r2SCAN+rVV10 run on PbReO4Cl (space group Pmn21) finished: shear modulus = 19 GPa, E-modulus = 50 GPa
r2SCAN with HSE06 band edges run on brannerite-type O6V2Zn (space group C2/m), vanadium-on-Zn antisite finished: triple donor level (2+/3+) above E_v = 1.67 eV, triple donor level (2+/3+) below E_c = 2.15 eV, double donor level (+/2+) above E_v = 1.97 eV, double donor level (+/2+) below E_c = 1.84 eV, donor level (0/+) above E_v = 2.87 eV, donor level (0/+) below E_c = 0.95 eV
an estimate of Ce³⁺'s light (PBEsol ΔSCF and a learned potential's force constants, scaled to measurement) run on vaterite CaCO3 (space group C2/c) finished: estimated photon energy of 5d → 4f emission from trivalent cerium = 3.30 eV
r2SCAN+rVV10 run on Bi3LaMg (space group Pbcm) finished: lanthanum 5d occupation number per atom = 2.2, lanthanum 4f occupation number per atom = 0.2, centroid of the occupied La 4f PDOS (E_F = 0) = -1.52 eV, bismuth 6s occupation number per atom = 1.8, centroid of the occupied Bi 6s PDOS (E_F = 0) = -10.99 eV, bismuth 6p occupation number per atom = 3.6
HSE06 hybrid DFT run on ordered Sn0.875Ge0.125O2 (space group Immm) finished: theoretical energy gap = 2.8 eV
r2SCAN + SOC run on CdCu2S2Se2Sn (space group Fmm2) (remark: The undoped crystal's own electrons and holes change the coefficient by 10 μV/K or more up to 10¹⁸ per cm³ at 300 K, up to 10¹⁹ at 600 K and up to 10²⁰ at 900 K, and the second set's often at heavier doping and lower temperature too. Those values, of which some even have their sign reversed, hang on the gap, and on giving electrons and holes the same relaxation time. r2SCAN usually makes a gap too narrow. HSE06 gives these bands a gap of 0.82 eV) finished: ratio of electrical conductivity to relaxation time at 300 K without doping = 0.047 ×10¹⁸ per Ω m s, ratio of electrical conductivity to relaxation time at 600 K without doping = 0.64 ×10¹⁸ per Ω m s, ratio of electrical conductivity to relaxation time at 900 K without doping = 1.9 ×10¹⁸ per Ω m s
HSE06 hybrid DFT run on Cd3ZnSTe3 (space group Amm2) finished: volume = 31 Å³/atom
r2SCAN meta-GGA run on Gd2O6W(010) slab (space group P212121), Gd termination above O finished: filled surface-state position with respect to the VB maximum = 0.27 eV, depth of empty surface states below the conduction band minimum = 0.10 eV, isotropic surface stress f (tensile positive) = -2.3 N/m
r2SCAN meta-GGA run on Ag6As2O13V2 (space group C2/c) finished: rms displacement of Ag along the a axis at 298 K = 0.150 Å, RMS atomic displacement (Ag, b axis, 298 K) = 0.154 Å, Ag c-axis RMS displacement at 298 K = 0.184 Å, rms displacement of V along the a axis at 298 K = 0.090 Å, RMS atomic displacement (V, b axis, 298 K) = 0.111 Å, V c-axis RMS displacement at 298 K = 0.104 Å
r2SCAN+rVV10 with HSE06 band edges run on ordered ZnTe0.5Se0.5 (space group P3m1), Se-on-Zn antisite, Wyckoff position 1b at (1/3, 2/3, 0.47), growth conditions that minimize the defect formation energy (remark: further charges may be stable) finished: E_form at the VBM (q = +2) = 2.12 eV, E_form at the VBM (q = +1) = 2.17 eV, E_form at the VBM (q = 0) = 2.46 eV, E_form at the VBM (q = -1) = 3.55 eV, E_form at the VBM (q = -2) = 4.45 eV
r2SCAN meta-GGA run on Ac3CsF10 (space group Fm-3m), calculated at 300 K finished: frequency at 50% cumulative lattice thermal conductivity for 100 nm grains = 34 1/cm, frequency at 90% cumulative lattice thermal conductivity for 100 nm grains = 146 1/cm
r2SCAN+rVV10 run on BaP (space group P-62m), at 300 K finished: cubic anharmonicity of the forces at classical thermal amplitudes as a percentage of the harmonic term = 23, percentage of the inverse lifetime of heat-carrying phonons due to four-phonon collisions = 5, wave-like tunneling share of κ_L in percent = 5
rVV10 run on ordered Al0.75In0.25PS3Se (space group P1) finished: m_e* = 0.87 m0
r2SCAN+rVV10 run on Ba2Ca2BiSbSe (space group I4mm) finished: electron mass m* in the basal (ab) plane = 0.20 m0, electron effective mass along c = 1.3 m0
r2SCAN+U run on MnSnO3 (space group R-3c) finished: mean Bader atomic volume of manganese = 11.1 Å3, mean Bader atomic volume of tin = 9.6 Å3, mean Bader atomic volume of oxygen = 12.8 Å3
isotropic Eliashberg theory in r2SCAN run on OZn2Zr4 (space group C2/m) finished: isotropic Eliashberg T_c = 6.2 K
r2SCAN meta-GGA run on La2Pd6Sb (space group C2/m), Mössbauer hyperfine parameters of 121Sb finished: antimony isomer shift referenced to InSb = 2.30 mm/s, Mössbauer quadrupole coupling of antimony = -1.44 mm/s, Sb-site V_zz = 3.29 ×10²¹ V/m², asymmetry parameter η of the Sb EFG tensor = 0.22
r2SCAN with HSE06 band edges run on interface between Gd3Si5 and BeTe(001) (remark: this method failed a lab check: a barrier's change between two contacts on one III–V crystal; this method failed a lab check: a barrier's change between two nitrides or other such compounds on Si or Ge; 4f levels left out) finished: electron injection barrier = 2.12 eV, hole injection barrier = 0.283 eV
MACE-MPA-0 (machine-learned potential) run on NNbTa (space group P31m) (remark: without LO-TO splitting) finished: highest phonon wavenumber at q = 0 (without LO–TO splitting) = 577 1/cm
r2SCAN meta-GGA run on MgGa8Al2 (space group P-1) finished: R(450 nm) = 90 %, R(550 nm) = 90 %, R(633 nm) = 89 %, R(650 nm) = 89 %
r2SCAN meta-GGA run on Fe5Ni4 (space group I4/mmm) finished: percent change in lattice parameter a per 1% change in volume = 0.36, percent change in lattice parameter c per 1% change in volume = 0.28
r2SCAN meta-GGA run on GaNi2Si (space group P4/mmm) finished: real part ε_1 of the complex permittivity for 633 nm light = -2.3, imaginary part of the dielectric function at 633 nm = 19
DFT (PBEsol) run on FeCo4Ga3 (space group R-3m), -3% biaxial strain in the (0001) plane finished: unit cell dimension a = 3.873 Å, c-axis length = 20.16 Å, calculated density = 9.527 g/cm^3, mean NN distance = 2.385 Å, shortest bond length from Fe to its first coordination sphere = 2.379 Å, longest Fe–neighbour distance in the first coordination sphere = 2.505 Å
r2SCAN+rVV10 run on MgBr2·H2O (space group Pnma) finished: energy above the hull (EAH) = 0.0 meV atom⁻¹, cohesive energy per atom = 3.49 eV per atom, calculated density = 3.24 g/cm^3
HSE06 hybrid DFT run on Br7Cs3Mg2 (space group I4/mmm) finished: theoretical energy gap = 4.5 eV
PBEsol, at 300 K with vibrations run on fcc Co finished: vibrationally corrected PBEsol equilibrium volume at 300 K = 10.55 Å³/atom; vs measured: volume 11.17 Å³/atom (diffraction)
r2SCAN meta-GGA run on C2GdKO6 (space group C2/c) finished: volume = 13 Å³/atom
r2SCAN meta-GGA run on LaYInGa (space group P4mm) finished: ε_2 at 3 eV excluding the intraband (Drude) term = 11, ε_2 at 5 eV excluding the intraband (Drude) term = 5.2
MACE-MPA-0 (machine-learned potential) run on Au3CrPt4 (space group I4/mmm) (remark: without LO-TO splitting) finished: highest phonon wavenumber at q = 0 (without LO–TO splitting) = 191 1/cm
r2SCAN meta-GGA run on Co5NiSn6 (space group Cmmm) finished: magnetization M = 0.3 μB per atom
r2SCAN meta-GGA run on BN (space group P63/mmc), N-vacancy-assisted migration of N-site O, hexagonal, doubly positive (remark: The guest and the vacancy have formal charges of one sign, so they may repel, and be kept together only by the definition; only the highest hops were relaxed with spin polarisation) finished: max. E_TS over solute jumps = 5.78 eV
HSE06 hybrid DFT run on Br6CaK2Mg (space group P21/c) finished: theoretical smallest direct gap = 5.68 eV, bandgap calculated with spin–orbit coupling (SOC) = 5.51 eV, theoretical minimum direct band gap with spin-orbit coupling = 5.51 eV